DFT results

According to r2SCAN, SrPdSi2 (space group Cmcm, no. 63) has an energy above hull (E_hull) of 43 meV/atom, a cohesive energy per atom of 4.44 eV per atom, a D(E_F) of 0.41 per eV per atom, a bare electronic specific heat coefficient γ of 3.88 mJ/(mol K²) and a volumetric mass density of 5.17 g/cm3.
At the r2SCAN level, Rb2Sn(IO3)6 (space group R-3, no. 148) shows a heat capacity at 50 K and constant volume of 151 J/(mol K), a heat capacity at 100 K and constant volume of 292 J/(mol K), a heat capacity at 200 K and constant volume of 446 J/(mol K), a heat capacity at 298 K and constant volume of 526 J/(mol K), a heat capacity at 600 K and constant volume of 624 J/(mol K) and a heat capacity at 1000 K and constant volume of 653 J/(mol K).
At the r2SCAN level, CsPa2O6 (space group Fd-3m, no. 227) shows an energy above hull (E_hull) of 123 meV/atom, a cohesive energy per atom of 6.60 eV per atom, a D(E_F) of 0.58 per eV per atom, a bare electronic specific heat coefficient γ of 12.24 mJ/(mol K²), a volumetric mass density of 6.18 g/cm3 and a heat of formation with spin-orbit effects included of -3.260 eV per atom.
At the r2SCAN level, Cu5Ag (space group Pmmm) shows an energy above hull (E_hull) of 65 meV/atom, a cohesive energy per atom of 3.66 eV per atom, a D(E_F) of 0.28 per eV per atom, a bare electronic specific heat coefficient γ of 4.02 mJ/(mol K²) and a volumetric mass density of 9.44 g/cm3.
At the r2SCAN level, CrNi3P4 (space group Pm, no. 6) shows an energy above hull (E_hull) of 68 meV/atom, a cohesive energy per atom of 4.32 eV per atom, a D(E_F) of 0.35 per eV per atom, a bare electronic specific heat coefficient γ of 6.56 mJ/(mol K²) and a volumetric mass density of 6.00 g/cm3.
At the r2SCAN level, Sc6Co2In (space group Immm) shows an energy above hull (E_hull) of 18 meV/atom, a cohesive energy per atom of 4.28 eV per atom, a D(E_F) of 0.75 per eV per atom, a bare electronic specific heat coefficient γ of 15.84 mJ/(mol K²) and a volumetric mass density of 4.56 g/cm3.
According to r2SCAN, La3Ni2Cu9 (space group Immm) has an energy above hull (E_hull) of 48 meV/atom, a cohesive energy per atom of 4.15 eV per atom, a D(E_F) of 0.40 per eV per atom, a bare electronic specific heat coefficient γ of 13.0 mJ/(mol K²) and a volumetric mass density of 7.96 g/cm3.
At the PBEsol+DMFT level, V2WSi6 (space group C222) (-2% uniaxial strain along [001]) shows an electronic specific heat coefficient C_el/T of 10.359 mJ/(mol K²).
At the r2SCAN level, Ti5PdPt2 (space group P-4m2, no. 115) shows an energy above hull (E_hull) of 0.0 meV/atom, a cohesive energy per atom of 5.62 eV per atom, a D(E_F) of 0.74 per eV per atom, a bare electronic specific heat coefficient γ of 14.00 mJ/(mol K²), a volumetric mass density of 9.79 g/cm3 and a heat of formation with spin-orbit effects included of -0.760 eV per atom.
At the PET-OMAD-S (machine-learned potential) level, löllingite (FeAs2) (P = 8 GPa) shows a lowest zone-center optical phonon frequency (negative if imaginary) of 117.2 cm^-1, an α_V/3 (300 K) of 8.390 ppm/°C, a macroscopic Grüneisen parameter at 300 K of 1.702, a C_p(300 K) of 67.77 J/(mol K) and a S(298.15 K) of 75.42 J/(mol K). As measured, FeAs2 (Pnnm) at ambient pressure has a heat capacity of 17.8 cal/(mol K) (single crystal, 283 to 373 K, constant value given for the temperature range) and a standard entropy of 80.1 J/(mol K) (298.15 K, evaluated compilation).
At the r²SCAN+rVV10 level, La5GeSe4 (space group I4/m) shows an energy above hull (E_hull) of 1 meV/atom, a cohesive energy per atom of 5.68 eV per atom, a D(E_F) of 0.46 per eV per atom, a bare electronic specific heat coefficient γ of 10.8 mJ/(mol K²) and a volumetric mass density of 6.27 g/cm3.
At the r²SCAN+rVV10, harmonic, at constant volume level, AgScS2 (space group P3m1, no. 156) (element: Ag) shows a C_v (r2SCAN, harmonic, T = 298 K) of 91.6 J/(mol K).
At the r2SCAN level, Ti2NbV2B6 (space group Cmmm) shows an energy above hull (E_hull) of 64 meV/atom, a cohesive energy per atom of 6.56 eV per atom, a D(E_F) of 0.24 per eV per atom, a bare electronic specific heat coefficient γ of 6.1 mJ/(mol K²) and a volumetric mass density of 5.59 g/cm3.
At the r²SCAN+rVV10 level, BaEuMgSb2 (space group Cmc21, no. 36) shows an energy above hull (E_hull) of 0.0 meV/atom, a cohesive energy per atom of 3.57 eV per atom, a D(E_F) of 0.10 per eV per atom, a bare electronic specific heat coefficient γ of 1.10 mJ/(mol K²), a volumetric mass density of 5.43 g/cm3 and a heat of formation with spin-orbit effects included of -1.168 eV per atom.
According to r2SCAN, Sc3Hf4ZrN8 (space group R-3m) has an energy above hull (E_hull) of 10 meV/atom, a cohesive energy per atom of 7.16 eV per atom, a D(E_F) of 0.24 per eV per atom, a bare electronic specific heat coefficient γ of 9.0 mJ/(mol K²), a volumetric mass density of 9.45 g/cm3 and a heat of formation with spin-orbit effects included of -2.063 eV per atom.
At the r²SCAN+rVV10 level, C4H12N2NiO6S2 (space group P21/c) shows a phonon entropy at 50 K of 24 J/(mol K), a phonon entropy at 100 K of 78 J/(mol K), a phonon entropy at 200 K of 186 J/(mol K), a phonon entropy at 298 K of 281 J/(mol K), a phonon entropy at 600 K of 524 J/(mol K) and a phonon entropy at 1000 K of 770 J/(mol K).
At the r²SCAN+rVV10 level, KTc2Cl11 (space group P-1, no. 2) shows an energy above hull (E_hull) of 28 meV/atom, a cohesive energy per atom of 3.16 eV per atom, a D(E_F) of 0.50 per eV per atom, a bare electronic specific heat coefficient γ of 16.7 mJ/(mol K²) and a volumetric mass density of 3.03 g/cm3.
At the r2SCAN level, ZnNi2O3(O2) (space group C2/m, no. 12) shows an energy above hull (E_hull) of 140 meV/atom, a cohesive energy per atom of 4.10 eV per atom, a D(E_F) of 0.12 per eV per atom, a bare electronic specific heat coefficient γ of 2.24 mJ/(mol K²) and a volumetric mass density of 5.14 g/cm3.
According to r2SCAN, LaAg2CuF8 (space group P-1, no. 2) has an energy above hull (E_hull) of 82 meV/atom, a cohesive energy per atom of 4.14 eV per atom, a D(E_F) of 0.39 per eV per atom, a bare electronic specific heat coefficient γ of 11.2 mJ/(mol K²) and a volumetric mass density of 5.44 g/cm3.
According to PBEsol, Sc2O2Se (space group P-3m1, no. 164) has a lowest zone-center optical phonon frequency (negative if imaginary) of 149.5 cm^-1, an α_V/3 (300 K) of 9.489 ppm/°C, a linear thermal expansivity normal to the c-axis at 300 K of 9.292 ppm/°C, a CTE ∥ c at 300 K of 9.883 ppm/°C, a macroscopic Grüneisen parameter at 300 K of 1.606 and a C_p(300 K) of 104.50 J/(mol K).
At the r2SCAN level, Co5Ge3 (space group Cmcm) shows an energy above hull (E_hull) of 127 meV/atom, a cohesive energy per atom of 4.36 eV per atom, a D(E_F) of 0.14 per eV per atom, a bare electronic specific heat coefficient γ of 2.56 mJ/(mol K²) and a volumetric mass density of 8.64 g/cm3.
According to r²SCAN+U, La2MnO6 (space group C2/c, no. 15) has a phonon entropy at 50 K of 16.2 J/(mol K), a phonon entropy at 100 K of 59.4 J/(mol K), a phonon entropy at 200 K of 141.3 J/(mol K), a phonon entropy at 298 K of 206.1 J/(mol K), a phonon entropy at 600 K of 342.0 J/(mol K) and a phonon entropy at 1000 K of 450.9 J/(mol K).
At the r2SCAN level, Ca3Ag5Ga6 (space group Immm, no. 71) shows an energy above hull (E_hull) of 81 meV/atom, a cohesive energy per atom of 2.99 eV per atom, a D(E_F) of 0.34 per eV per atom, a bare electronic specific heat coefficient γ of 11.3 mJ/(mol K²) and a volumetric mass density of 6.37 g/cm3.
According to r2SCAN, BaAg4Sn6 (space group P-6m2, no. 187) has an energy above hull (E_hull) of 131 meV/atom, a cohesive energy per atom of 3.08 eV per atom, a D(E_F) of 0.38 per eV per atom, a bare electronic specific heat coefficient γ of 9.9 mJ/(mol K²), a volumetric mass density of 7.69 g/cm3 and a heat of formation with spin-orbit effects included of -0.068 eV per atom.
According to PET-OMAD-S (machine-learned potential), Ga2AsSb (space group P3m1, no. 156) has a lowest zone-center optical phonon frequency (negative if imaginary) of 46.17 cm^-1, an α_V/3 (300 K) of 8.063 ppm/°C, a linear thermal expansivity normal to the c-axis at 300 K of 11.20 ppm/°C, a CTE ∥ c at 300 K of 1.787 ppm/°C, a macroscopic Grüneisen parameter at 300 K of 0.829 and a C_p(300 K) of 95.12 J/(mol K).
According to r2SCAN, LuAu2In (space group Fm-3m, no. 225) has an energy above hull (E_hull) of 10 meV/atom, a cohesive energy per atom of 4.12 eV per atom, a D(E_F) of 0.39 per eV per atom, a bare electronic specific heat coefficient γ of 3.72 mJ/(mol K²), a volumetric mass density of 14.05 g/cm3 and a heat of formation with spin-orbit effects included of -0.736 eV per atom.
According to PBEsol+DMFT, the CuClI (100) surface (space group P-1, no. 2) (12.1 Å thick) has an electronic specific heat coefficient C_el/T of 4.560 mJ/(mol K²).
At the PBEsol+DMFT level, CoTe (space group I4/m) shows an electronic specific heat coefficient C_el/T of 6.048 mJ/(mol K²).
According to r2SCAN, Sc2Ru3Ga5 (space group C2/c, no. 15) has an energy above hull (E_hull) of 72 meV/atom, a cohesive energy per atom of 4.63 eV per atom, a D(E_F) of 0.45 per eV per atom, a bare electronic specific heat coefficient γ of 10.7 mJ/(mol K²) and a volumetric mass density of 7.71 g/cm3.
At the r2SCAN level, LaRh6Ge3As (space group P-6m2, no. 187) shows an energy above hull (E_hull) of 8 meV/atom, a cohesive energy per atom of 5.42 eV per atom, a D(E_F) of 0.31 per eV per atom, a bare electronic specific heat coefficient γ of 8.0 mJ/(mol K²) and a volumetric mass density of 10.03 g/cm3.
At the r²SCAN+rVV10 level, KZr4S8 (space group R-3m, no. 166) shows an energy above hull (E_hull) of 5 meV/atom, a cohesive energy per atom of 5.63 eV per atom, a D(E_F) of 0.37 per eV per atom, a bare electronic specific heat coefficient γ of 11.4 mJ/(mol K²) and a volumetric mass density of 3.10 g/cm3.
At the r2SCAN level, Sc2Zn2Ga (space group C2/m) shows an energy above hull (E_hull) of 76 meV/atom, a cohesive energy per atom of 3.22 eV per atom, a D(E_F) of 0.75 per eV per atom, a bare electronic specific heat coefficient γ of 8.85 mJ/(mol K²) and a volumetric mass density of 5.27 g/cm3.